Calculated properties

compound & space group & case & method & remark & result & observed \\
\hline
Ta4ReWCr2 & Pmm2 & - & HISS+SOC & - & average DOS within approximately ±0.4 eV of the Fermi level 0.467 states/eV per atom & - \\
α-S & Fddd & - & r²SCAN+rVV10 shifted to the HSE06 gap & - & refractive index for 589 nm light polarised parallel to the a-axis 2.23; refractive index for 589 nm light polarised parallel to the b-axis 2.35; refractive index along the c axis at 589 nm 2.58 & refractive index = 2.04 (orthorhombic, at 589 nm), refractive index = 2.038 (native sulphur) \\
Sc2Mg3Ga3 & Pm & - & DFT-r2SCAN & - & absorption cross section per particle volume (C_abs/V) for a small sphere immersed in water, 400 to 700 nm 13 μm²/μm³; absorption cross section per particle volume (C_abs/V) for a small sphere immersed in water, 700 to 1350 nm 4.7 μm²/μm³ & - \\
beta-Ga2O3 & - & Zn atom occupying a Ga lattice site neighboring a N atom occupying an O lattice site (ZnGa–NO) & DFT-r2SCAN & the host may rearrange around N_O–Zn_Ga(+4) & transition level ε(+4/+3) measured from the VBM -0.23 eV & - \\
Sc2PTe & R-3m & - & DFT-r2SCAN & - & elastic stiffness C11 157 GPa; elastic stiffness C12 40.9 GPa; elastic stiffness C13 52.7 GPa; elastic stiffness C33 147 GPa; elastic stiffness C44 65.4 GPa; elastic stiffness C14 15.9 GPa & - \\
CaAgSbTe3 & P21/m & Ca vacancy, in the growth that favours it most & r²SCAN+rVV10 with HSE06 band edges & - & defect formation energy at the valence band maximum (q = 0) 0.87 eV; defect formation energy at the valence band maximum (q = -1) 0.88 eV; defect formation energy at the valence band maximum (q = -2) 0.89 eV & - \\
NiAg8In5 & Amm2 & biaxially strained by -1.5% in the (001) plane & DFT-PBEsol & - & average volume per atom 17.8 Å3/atom & - \\
beta-NaFeO2-type LiInS2 & - & - & DFT-r2SCAN & - & formation enthalpy -1.14 eV atom⁻¹ & - \\
C15H11BrO3S & P-1 & - & r²SCAN+rVV10 & - & V_zz(S) 2.88 ×10²¹ V/m²; quadrupole asymmetry parameter for sulfur 0.15; S NQCC (absolute value) 4.84 MHz; position of the highest-frequency peak in the sulfur NQR spectrum 2.43 MHz; V_zz(Br) 81.8 ×10²¹ V/m²; quadrupole asymmetry parameter for bromine 0.12 & - \\
Mg2Au5Zn & Pbam & - & DFT-r2SCAN & - & 450 nm reflectance 74 %; 550 nm reflectance 76 %; 633 nm reflectance 79 %; 650 nm reflectance 80 % & - \\
LaPO4 & P2_1/c & - & vdW-DF2 & - & polycrystalline shear modulus G 47.8 GPa; tensile modulus (isotropic) 124 GPa; Poisson coefficient ν in the isotropic approximation 0.300; elastic constant C11 217 GPa; elastic constant C12 65.1 GPa; elastic constant C13 62.6 GPa & shear modulus = 58 GPa (polycrystal), Young's modulus = 133 GPa (polycrystal), Poisson's ratio = 0.28 (monazite) \\
ordered Mg0.5Cd0.5Te & C2/m & - & OFR2 & doubtful & average DOS within approximately ±0.4 eV of the Fermi level 0.309 states/eV per atom & - \\
CsTlNiBr6 & P312 & - & r²SCAN+U+rVV10 & - & E above hull 59 meV atom⁻¹; crystal density 4.42 g/cm^3; energy of formation including the spin-orbit interaction -0.906 eV atom⁻¹ & - \\
KNaBiS2 & Pc & - & DFT-r2SCAN & - & ε_∞ (r2SCAN) 4.81 & - \\
Mn6ZnGaSn4 & P6/mmm & - & PBEsol+DMFT & - & largest long-lived d-shell local moment in the paramagnetic state 2.619 μ_B; maximum equal-time d-shell moment 3.009 μ_B & - \\
Li2ThSnSe4 & P2/m & - & DFT-PBEsol & doubtful & one-third of the trace of the high-frequency dielectric tensor 9.235; direction-averaged n(0) 3.039 & - \\